Computed values

| Crystal | Symmetry | System | Functional | Remark | Computed VBM–CBM gap [eV] | lab value |
|---|---|---|---|---|---|---|
| AlGaIn2Se6 | C2/c, No. 15 | - | HSE06 | - | 1.41 | - |
| As2Cs2HfO8 | Pnma, No. 62 | - | HSE06 | - | 5.33 | - |
| NiNb | Pm-3m | - | HSE06 | - | 0.00 | - |
| Na4O8Sc3V | R-3m, No. 166 | - | HSE06 | - | 3.05 | - |
| AgMg3Nb6 | Amm2, No. 38 | - | HSEsol+SOC | - | 0.00 | - |
| C2Mg | P4_2/mnm, No. 136 | -0.75% (110) biaxial strain | evGW@r2SCAN | - | 5.16 | - |
| BiAsO4 | P21/c | - | r2SCAN+rVV10 | - | 3.96 | - |
| terlinguaite (ClHg2O) | - | - | r2SCAN | - | 2.08 | - |
| Br4Cs2F2Pb | I4/mmm, No. 139 | in the Cs2PbF2Cl4 lattice | PBEsol | - | 0.47 | - |
| Mg2O7SrTi2 | P1, No. 1 | - | HSE06 | - | 3.76 | - |
| O2Si | C2/m, No. 12 | - | HSE06 | - | 8.48 | O2Si (amorphous, fused silica): band gap 8.9 eV |
| SiGe | Imm2 | at 1.5 GPa | GFN1-xTB (tight binding) | - | 0.00 | Si0.5Ge0.5 (alloy, amorphous): optical gap 1.43 eV (film, hydrogenated a-Si,Ge:H, about 50 at.% Ge, magnetron sputtered, Tauc plot) |
| F7Mn6O5 | P1, No. 1 | - | HSE06 | - | 1.79 | - |
| CdP2 | Pna21 | -1.5% uniaxial strain along [010] | HSE06 | - | 2.07 | unstrained CdP2 (P43212): band gap 2.02 eV (single crystal, 293 K) |
| MgO2Zn | P3m1, No. 156 | - | LDA | - | 1.58 | Mg0.5Zn0.5O (alloy): band gap 4.5 eV (film) |
| AgCsPuTe3 | Cmcm, No. 63 | - | HSE06 | HSE06 closes the semilocal gap, though in our runs on magnetic salts it nearly always widened so narrow a gap, so its electrons may have settled in another state | 0.00 | - |